Simulation summary

AlSb (F-43m), -1.2% biaxial strain in the (001) plane | HSE06 | average volume per atom: 29 Å3/atom; vs measured: unstrained AlSb (F-43m): volume 28.86 Å³/atom (diffraction)